DFT results

Crystal	Space group	Case	Functional	Remark	Result	measured
orthorhombic Ba3Pd2Zn9	Immm, No. 71	-	r2SCAN	-	shortest Zn–Zn distance 2.52 Å; minimum palladium–zinc bond distance d_min 2.60 Å; minimum barium–zinc bond distance d_min 3.24 Å	-
monoclinic Mg4ZnO5	C2/m, No. 12	Zn interstitial (Zn_i)	r²SCAN with HSE06 band edges	further charges may be stable	no. of unpaired e⁻ (charge +2) 0.00; no. of unpaired e⁻ (charge +1) 1; no. of unpaired e⁻ (charge 0) 0.00	-
cubic CoSb3 (110)/cubic Si (110)	-	-	r²SCAN+rVV10	-	interface separation energy 1.89 J/m2; shortest nearest-neighbour distance across the interface 2.14 Å; dipole potential step across the interface -0.531 eV	-
trigonal SiSn	P3m1, No. 156	-	LDA	-	single-crystal elastic constant C33 142.4 GPa; single-crystal elastic constant C44 36.00 GPa; ν_VRH 0.233; empirically estimated Vickers hardness 6.502 GPa; longitudinal sound velocity vl (polycrystalline) 5.116 km s⁻¹; transverse sound velocity vt of the polycrystalline aggregate 3.019 km s⁻¹	-
orthorhombic LaCoGe2	Cmcm, No. 63	-	PBEsol+DMFT at 600 K with a fixed double counting, paramagnetic	-	PM-state E_gap (DMFT) 0.0 eV; m*/m_band (DMFT) 1.26; Sommerfeld parameter γ per f.u. in dynamical mean-field theory (DMFT) 6.2 mJ/(mol K²); maximum DMFT instantaneous local moment √⟨m_z²⟩ 1.40 μ_B; maximum persistent local moment μ_loc (one Cartesian component, paramagnetic DMFT) 0.20 μ_B	-
orthorhombic Y2InSn	Amm2, No. 38	-	PBEsol	-	average volume per atom 26.9 A^3/atom	-
cubic TaCoNiZn	F-43m, No. 216	-	r2SCAN	-	plasma frequency 3.22 eV; RMS Fermi velocity 5.09 ×10⁵ m/s; electrical resistivity times electron MFP 25.8 ×10⁻¹⁶ Ω m²; transport spin polarization 98 %	-
In2Al2SeS3	C2/m	C2/m order with 60% unlike pairs	MACE-MPA-0 (machine-learned potential)	-	compression modulus 18 GPa	-
amorphous Ga0.8Si0.2O1.16N0.29 on GaAs	-	-	r²SCAN with hybrid band edges	a learned potential made the glass; this method failed its lab check	CBO (barrier for electrons) 0.278 eV; VBO (barrier for holes) 2.839 eV	-
Ti6AuBi2	P-62m	-	r2SCAN	-	magnetic moment per atom 0.00 Bohr magnetons per atom	-
cubic perovskite CsYbF3	Pm-3m	-	r2SCAN	-	C11 116 GPa; C12 23.7 GPa; C44 19.2 GPa	-
orthorhombic Cs2AuPS4	Pbcm, No. 57	-	HSE06	-	calculated minimum direct band gap 3.03 eV; calculated Eg^SOC 2.97 eV; calculated direct gap Eg,dir with spin-orbit coupling included 2.97 eV	-
rhombohedral Ga4Al3PAs6	R3m, No. 160	+1.5% uniaxial strain parallel to [0001]	PBEsol	-	strain energy 2.039 meV/atom; uniaxial tensile stress (negative in compression) 1.946 GPa	-
monoclinic CoNi3Zn	P21/m, No. 11	-	r2SCAN	-	ρλ along the worst axis 11.1 ×10⁻¹⁶ Ω m²; transport spin polarization 75 %	-
Ag5Fe2F12	C2/m	-	r²SCAN+U	-	mean Fe spin magnetic moment including the spin polarization it induces 5 μ_B	-
orthorhombic Th4FeCoC4H2	Pmmm, No. 47	double counting: fixed, bands: r2scan, kelvin: 600	r²SCAN+DMFT at 600 K with a fixed double counting	-	spectral weight on magnetic ions normalised to the total at the poorer edge of the DMFT energy gap, assigned 0 if there is no gap or a broad band sets it 0.00 %	-
YCuPH	P4/nmm	-	r2SCAN	-	principal EFG component Vzz at the P site 2.24 ×10²¹ V/m²; EFG asymmetry (P) 0.00; principal EFG component Vzz at the H site -0.01 ×10²¹ V/m²	-
TiCoPt	Cmcm	-	r2SCAN	-	magnetic moment per atom 0.00 Bohr magnetons per atom	-
monoclinic Tl2Hg3S4	C2/c, No. 15	at the r2SCAN+rVV10 geometry	r²SCANh	-	calculated minimum direct band gap 2.51 eV	-
tetragonal Hf2ZrNi9	P4/mmm, No. 123	-	r2SCAN	-	interband ε2 at 0.5 eV 3.2; interband ε2 at 0.75 eV 14; interband ε2 at 1 eV 14; interband ε2 at 1.25 eV 18; interband ε2 at 1.5 eV 40; interband ε2 at 2 eV 41	-
monoclinic C5H13Cl3N2Mn	P21, No. 4	-	LDA	-	largest atomic spin magnetic moment 4.281 μ_B	-
cubic Rh6Al2B	Fm-3m, No. 225	-	r2SCAN	-	enthalpy of formation -0.56 eV atom⁻¹	-
orthorhombic LaY2Pd2AgIn3	Amm2, No. 38	-	r2SCAN	-	principal EFG component Vzz at the La site 2.26 ×10²¹ V/m²; EFG asymmetry (La) 0.19; magnitude of e²qQ/h at the La site 11.3 MHz; highest-frequency La NQR line 2.40 MHz; principal EFG component Vzz at the Y site 2.99 ×10²¹ V/m²; EFG asymmetry (Y) 0.31	-
post-aragonite CaCO3	-	at 6 GPa	PBEsol	-	average volume per atom 9.7 A^3/atom	CaCO3 (R-3c) at ambient pressure: volume = 12.27 Å³/atom (diffraction)